Simulation summary

ScBiO4 (#65), +0.5% equibiaxial strain in (010)
functional: MN12-SX
calculated band gap: 2.07 eV

ordered CaCuSi0.5Ge0.5 (#187), with the lattice vectors of Ca2Zn2SiGe
functional: PBEsol
softest optical mode frequency at q = 0 (negative if unstable): 82.99 cm⁻¹

La8Ag (#139)
functional: r2SCAN
CIELAB lightness L*: 90
CIELAB red-green coordinate a*: -2
b* (CIELAB color): 1
CIELAB chroma: 2

Ba2Sr6RhAu (#225)
functional: r2SCAN
partial DOS of Ba 5d states at EF per eV and Ba atom: 0.81
partial DOS of Sr 4d states at EF per eV and Sr atom: 0.44
partial DOS of Rh 4d states at EF per eV and Rh atom: 0.12
partial DOS of Au 5d states at EF per eV and Au atom: 0.023

ordered LaZn2In1.5Al0.5 (#115)
functional: r2SCAN
g(EF): 0.31 per eV per atom

TiAg15 (P4/mmm)
functional: r2SCAN
total magnetic moment per atom: 0.00 μ_B/atom

ordered GaAs0.25P0.75 (#215), O incorporated on the As sublattice
functional: r2SCAN with HSE06 band edges
remark: further charges may be stable
zero-phonon line for hole capture in charge state -1: 1.26 eV
Franck-Condon shift dFC for capture of a hole by a center of charge -1: 0.77 eV
average phonon energy for hole capture in charge state -1: 21 meV
lower-bound Huang-Rhys factor for capture of a hole by the defect with charge -1: 36.0
classical hole capture barrier (q = -1): 0.08 eV
PL band maximum ħω_max for radiative capture of a VBM hole in charge state -1: 0.49 eV

ordered Mg0.5Hg0.5S (#122)
functional: r2SCAN
pressure coefficient of the band gap dE_g/dP: 50.0 meV/GPa
calculated ∂Eg/∂(ln V): -2.95 eV
calculated direct-gap volume deformation potential aV: -2.95 eV
incompressibility K: 58.9 GPa

ScPtGaSi (Cmc21)
functional: r2SCAN
mean imaginary part of the interband dielectric function from 800 to 2500 nm: 23

Rb2MgSn (Cmcm)
functional: r2SCAN
calculated smallest same-k valence-to-conduction gap with SOC: 0.65 eV

MgMoIr2 (#123)
functional: RPA@r2SCAN
E_form: -0.33 eV per atom

BaPbO3 (#74)
functional: r2SCAN+rVV10
V/N: 15.7 Å^3/atom
experiment: volume 15.44 Å³/atom (diffraction)

La2O2(SeO3) (#7)
functional: r2SCAN shifted to the HSE06 gap
n∞: 1.91
high-frequency dielectric constant ε∞: 3.63
refractive index at 589 nm: 1.94
birefringence Δn at long wavelengths: 0.042
birefringence at 589 nm: 0.046
Abbe no.: 38

MoZn13 (#12)
functional: r2SCAN
distance between nearest zinc atoms: 2.53 Å
dNN(Mo–Zn): 2.61 Å

Cs2NaFeCl6 double perovskite (Fm-3m), +2.25% shear strain between [001] and [110]
functional: PBEsol+SOC
total magnetic moment per atom: 0.50 μ_B/atom

RbTl2Ni2F7 (#139)
functional: r2SCAN+U
V/N: 15.3 Å^3/atom

Ba2Mg2As2O (#194)
functional: r2SCAN+rVV10
in-plane (ab) electron effective mass: 0.29 m_0
c-axis electron effective mass: 0.73 m_0

InGaZnO4 (#160), shear strain of +3% between the [0001] and [11-20] directions
functional: r2SCAN
mean nearest-neighbour distance: 1.985 Å
minimum first-shell coordination distance d_min of Zn: 1.976 Å
distance from Zn to its farthest first-shell neighbor: 2.000 Å

CsSmMnSe3 (#63)
functional: r2SCAN
⟨μ_spin(Mn)⟩ including induced moments: 4.91 μ_B

LiBiAs2O7 (#5)
functional: r2SCAN
average atomic basin volume of lithium from Bader analysis: 3.4 Å3
average atomic basin volume of bismuth from Bader analysis: 18.0 Å3
average atomic basin volume of arsenic from Bader analysis: 7.7 Å3
average atomic basin volume of oxygen from Bader analysis: 15.7 Å3

BeP2 (#141)
functional: r2SCAN+rVV10
calculated density: 2.52 g/cc
atomisation energy per atom: 4.00 eV per atom
total DOS at the Fermi energy: 0.01 per eV per atom
experiment: BeP2 (phase not stated): density 2.49 g/cm³

TaV2Fe3 (P4/mmm)
functional: r2SCAN
wavelength of the dip in R(λ): 550 nm
dip reflectance: 48 %

RbSrNpCl6 (#163)
functional: r2SCAN+rVV10
V/N: 34.7 Å^3/atom

Cu2InGaSe4 (I-4)
functional: PBEsol
Voigt–Reuss–Hill shear modulus: 25.87 GPa
E_Hill: 68.69 GPa
C11: 87.30 GPa
C12: 55.61 GPa
C13: 56.00 GPa
C33: 88.34 GPa